Calculated properties

Formula & Symmetry & Case & Method & Remark & Theoretical VBM–CBM gap [eV] & expt. \\
\hline
Ag$_{2}$PdF$_{4}$(010) surface & P2$_{1}$/c & 8.7 Å thick & DFT-PBEsol & - & 1.2 & - \\
Bi$_{3}$O$_{2}$SeSCl & P4/nmm & - & DFT-HSE06 & - & 1.1 & - \\
YAlO3 & Pnma & - & DFT-HSE06 & - & 7.4 & - \\
PbSe$_{1-x}$Po$_{x}$ (x = 0.743) & Fm$\bar{3}$m & randomly mixed alloy & DFT-HSE06 & - & 0.8 & - \\
MnZn$_{2}$Ga & I4/mmm & - & DFT-r2SCAN & - & 0.0 & - \\
silicon diphosphate & P2$_{1}$/c & - & DFT-r2SCAN & - & 6.3 & - \\
CrBeC$_{2}$ & I$\bar{4}$2d & - & DFT-r2SCAN & - & 0.0 & - \\
KNaMgTe$_{2}$ & I$\bar{4}$m2 & - & DFT-HSE06 & - & 2.5 & - \\
V$_{4}$SnC$_{2}$Se & P$\bar{6}$m2 & - & DFT-HSE06 & - & 0.0 & - \\
SiP & R-3m & at 3 GPa & HSE06+D3(BJ) & doubtful: the gap is so narrow that the bands may be crossed or inverted & 0.1 & SiP (Cmc21) at ambient pressure: band gap 1.71 eV \\
RhNiAg$_{4}$ & Pmmm & - & DFT-HSE06 & - & 0.0 & - \\
CaAl$_{3}$Au$_{4}$ & P4/mmm & - & DFT-HSE06 & - & 0.0 & - \\
niobium hemicarbide & P$\bar{3}$m1 & +2.4% biaxial (10$\bar{1}$0) strain at constant perpendicular cell length & DFT-HSE06 & - & 0.0 & unstrained NbC0.5 (alloy, orthorhombic): band gap 0 eV (a metal, no gap) \\
W$_{3}$MoS$_{7}$O & Pm & - & rVV10 & - & 0.7 & - \\
MgTeO4 & Pnc2 & - & DFT-HSE06 & - & 3.3 & - \\
Fr$_{2}$K$_{5}$O$_{2}$Cl$_{3}$ & I4/mmm & - & r²SCAN+rVV10 & - & 1.3 & - \\
ScFeC$_{2}$ & P4/nmm & - & DFT-r2SCAN & - & 0.0 & - \\
boron monoxide & R$\bar{3}$m & - & rev-vdW-DF2 & - & 3.4 & - \\
BaNiIn6 & P4/mmm & - & DFT-r2SCAN & - & 0.0 & - \\
Mg2GeZnO4 & Pmm2 & - & RS-DDH & - & 2.8 & - \\
TaMoS2Se2 & - & sheet, +2% uniaxial strain along a shortest lattice vector & BEEF-vdW & - & 0.0 & - \\
Ca$_{2}$Os$_{2}$SiGeC & Cm & - & DFT-HSE06 & - & 0.0 & - \\
KNa$_{2}$POS$_{3}$ & Cm & at 1 GPa & DD-PBE0 & - & 5.5 & - \\
Mg2SnO4 & P4122 & - & DFT-r2SCAN & - & 3.8 & - \\